Computed values

Compound	Space group	Case	Theory	Result	experimental value
PaP2O7	P212121	-	r²SCAN	d_NN(P–O) 1.51 Å; d_NN(Pa–O) 2.25 Å	-
LiNbWO6	P-42_1m	-	r²SCAN	V/N 11.3 Å³/atom	volume = 11.29 Å³/atom (diffraction)
ordered Mg0.5Zn0.5S	I-42d	calculated at 300 K	r²SCAN	upper cut-off frequency enclosing 50% of the integrated spectral thermal conductivity κ(ω) 44 cm^-1; upper cut-off frequency enclosing 90% of the integrated spectral thermal conductivity κ(ω) 121 cm^-1	-
MnRhBi3	Cmmm	-	r²SCAN	volumetric mass density 10.05 g/cm^3; signed distance to the hull of all other phases (positive above) 26 meV/atom; cohesive energy 3.26 eV atom⁻¹; electronic DOS g(E_F) 0.38 per eV per atom	-